Simulation summary

According to r2SCAN+rVV10, tetragonal ThNI (P4/nmm) has an isochoric specific heat capacity (298 K) of 0.175 J/g·K. At the HSE06 + SOC level, conduction-band electrons in tetragonal Ga4GeSb2Te (I-42m) shows a highest power factor normalised by the relaxation time at 300 K of 8.0 ×10¹⁰ W/(m K² s), a highest power factor normalised by the relaxation time at 600 K of 32 ×10¹⁰ W/(m K² s) and a highest power factor normalised by the relaxation time at 900 K of 67 ×10¹⁰ W/(m K² s). At the DFT (r2SCAN) level, tetragonal RhTiHf (P4/mmm) shows an atomic volume of 16.9 Å³/atom. At the DFT (r2SCAN) level, tetragonal CrCu2Cs2S4 (P42/mcm) shows an avg. Bader vol. (Cs) of 34.3 Å3, an avg. Bader vol. (Cu) of 14.0 Å3, an avg. Bader vol. (Cr) of 10.1 Å3 and an avg. Bader vol. (S) of 28.4 Å3. At the PBEsol + SOC level, tetragonal Pt4Ca2P3 (I-4m2) (remark: Its bands change steeply within kT of the Fermi level, as in a semimetal, so the values depend strongly on where the functional puts the bands' edges) shows an ωp of 2.7 eV, a Fermi velocity vF (rms) of 0.27 ×10⁶ m/s, an electronic density of states N(EF) for both spin directions of 0.64 per eV per atom, an electron-phonon coupling strength of 4.24, a transport EPC parameter of 4.09 and a phonon energy at 50% of the integrated transport EPC strength λtr of 2.6 meV. According to PBEsol+DMFT at 600 K with U = 6.9 eV, orthorhombic CoBiO3 (Pnma) (u: 6.9, double counting: following, bands: pbesol, kelvin: 600) has a magnetic-ion share of the DMFT DOS at the gap edge where that share is smaller (0 if gapless or if a wide band sets the gap) of 75 %. According to DFT (r2SCAN), monoclinic VAlSrO5 (C2/c) has an Al NQCC (absolute value) of 23.1 MHz, a highest Al NQR frequency of 6.83 MHz, a principal component of the electric field gradient at the vanadium site of 2.12 ×10²¹ V/m², an EFG asymmetry (V) of 0.84, a V NQCC (absolute value) of 2.67 MHz and a highest V NQR frequency of 0.529 MHz. According to DFT (r2SCAN), the (100) surface of ZrNiBi (F-43m) (ending in half a plane of Ni over ZrBi) has a surface energy of 1.02 J/m2. At the PET-MAD-S 1.6 (machine-learned potential) level, orthorhombic ZnBeS2 (Pmc21) shows a GH of 46.82 GPa, an E_VRH of 118.5 GPa, an energy per atom referenced to the I-42d structure of 15.05 meV atom⁻¹, a νH of 0.265, a longitudinal sound velocity vl (polycrystalline) of 6.565 km/s and an aggregate shear-wave velocity VS of 3.712 km/s. At the r2SCAN+U level, triclinic NiTl2GeO5 (P1) (remark: the magnetic order is undecided) shows a maximum local moment m_max of 1.71 Bohr magnetons, a magnetic polarization J of 0.05 T, a spin polarization ratio at the Fermi energy (absolute value) of 68 % and an E(lowest non-FM order) − E(FM) of -1 meV per magnetic atom. At the r2SCAN+rVV10 level, triclinic C16H18CuO10 (P-1) shows an elastic stiffness constant C45 of 6.9 GPa, an elastic stiffness constant C46 of -6.7 GPa and an elastic stiffness constant C56 of -2.3 GPa. According to DFT (r2SCAN), cubic FeHf (Pm-3m) has an elastic stiffness constant C11 of 301 GPa, an elastic stiffness constant C12 of 84.9 GPa and an elastic stiffness constant C44 of 71.9 GPa. According to r2SCAN+U, rhombohedral RhNiO2 (R-3m) has a worst-axis resistivity scaling figure of merit ρ0 × λ of 21.7 ×10⁻¹⁶ Ω m² and a spin polarisation of the current of 34 %. According to DFT-PBEsol, monoclinic ordered Zn0.5Hg0.5Se0.5S0.25Te0.25 (Pm) has an atomic volume of 25.9 Å³/atom. According to DFT (r2SCAN), tetragonal In2NiFeLa6 (I4mm) has a DOS at EF of 0.96 per eV per atom. According to hybrid DFT (HSE06), the (01-12) face of rhombohedral ScY2LaSe6 (R3) (2 Se termination above La, from the bulk band edges) has a surface ionization energy of 5.73 eV. At the r2SCAN+DMFT at 600 K, paramagnetic level, tetragonal TaSc4N5 (I4/m) (double counting: following, bands: r2scan, kelvin: 600) shows a gap in the paramagnetic DMFT spectral function of 0.0 eV, a ratio of the DMFT effective mass to the band mass of 1.03, a DMFT Sommerfeld coefficient per mole of formula units of 4.9 mJ/(mol K²), a long-time local moment from DMFT of 0.07 Bohr magnetons and a DMFT instantaneous local magnetic moment of 1.497 Bohr magnetons. At the DFT (r2SCAN) level, hexagonal InHf4AsN2 (P-6m2) shows an incompressibility of 166 GPa. According to MACE-MPA-0 (machine-learned potential), Pt2Mo-type Ni2V has an atomic volume of 11.6 Å³/atom. As measured, Ni2V (Immm) has a volume of 11.57 Å³/atom (diffraction). According to r2SCAN with HSE06 band edges, a largely disordered NiY gate on ZrO2, with 2 O/nm² at the interface (remark: a learned potential made the glass; doubtful) has a Schottky barrier Φp of 4.40 eV. According to hybrid DFT (HSE06), the (110) face of cubic AcOH (F-43m) (10.3 Å thick film) has a surface electron affinity of 0.81 eV. According to a hydrogen-like model (on r2SCAN+rVV10's band mass), Cl on Se's site in Cd3Se2S (Cc) (remark: a hydrogen-like estimate) has a deepest defect level measured from the nearest band edge of 0.02 eV. At the r2SCAN+rVV10 level, tetragonal Zr2SiAsTe2 (P-4m2) shows a nearest-neighbour bond length d(Si–As) of 2.64 Å, a nearest-neighbour bond length d(Zr–Si) of 2.79 Å and a nearest-neighbour bond length d(Zr–Te) of 2.98 Å. According to hybrid DFT (HSE06), orthorhombic Ni5RuWTa (Amm2) has an atomic volume of 12.1 Å³/atom. According to DFT (r2SCAN), trigonal NiMo4W (P3m1) has a DOS near EF (about ±0.2 eV) of 0.937 states/eV per atom. According to r2SCAN+U+rVV10, orthorhombic MnCuRb2Cl5 (Cmc21) has a formation energy of -1.67 eV per atom. According to DFT (r2SCAN), tetragonal GaCu2LaSi (I4mm) has an avg. Bader vol. (La) of 21.3 Å3, an avg. Bader vol. (Cu) of 15.3 Å3, an avg. Bader vol. (Ga) of 17.8 Å3 and an avg. Bader vol. (Si) of 18.8 Å3. At the r2SCAN+rVV10 with HSE06 band edges level, an interstitial hydrogen atom (H_i) in rhombohedral Ga4HgSb4Te (R3m) (in the growth regime where the defect forms most readily) shows a ΔEf(q = +1) with the Fermi energy at the VBM of 1.50 eV and a ΔEf(q = -1) with the Fermi energy at the VBM of 2.05 eV. At the DFT (r2SCAN) level, rhombohedral ZnO (R3m) shows a percent change in lattice parameter a per 1% change in volume of 0.33 and a linear strain along c (%) per 1% increase in volume of 0.33. According to HSE06+D3, Ni2MnIn (Fm-3m) (remark: D3 may have made this false) has a spin moment at the Ni site of 0.95 Bohr magnetons and a spin moment at the Mn site of 4.15 Bohr magnetons. Experimentally, it has an ordered moment of 0.2 μB (for Ni, 50 K, neutron powder diffraction) and an ordered moment of 3.7 μB (for Mn, 15 K, XMCD). At the r2SCAN+rVV10 with HSE06 band edges level, a film of rhombohedral NiS (02-21) on tetragonal AgTaF6 (110) (remark: this method failed a lab check: a barrier's change between two metals on one substrate) shows a Schottky barrier Φn of 2.99 eV and a Schottky barrier Φp of 2.21 eV. At the a dielectric-dependent hybrid + SOC level, Sr0.5Ca0.5HfO3/SrTiO3 on CaZrO3(001) shows a valence band lineup (Sr0.5Ca0.5HfO3 measured from SrTiO3) of -0.764 eV, a calculated band gap of Sr0.5Ca0.5HfO3 of 6.48 eV and a calculated band gap of SrTiO3 of 3.34 eV.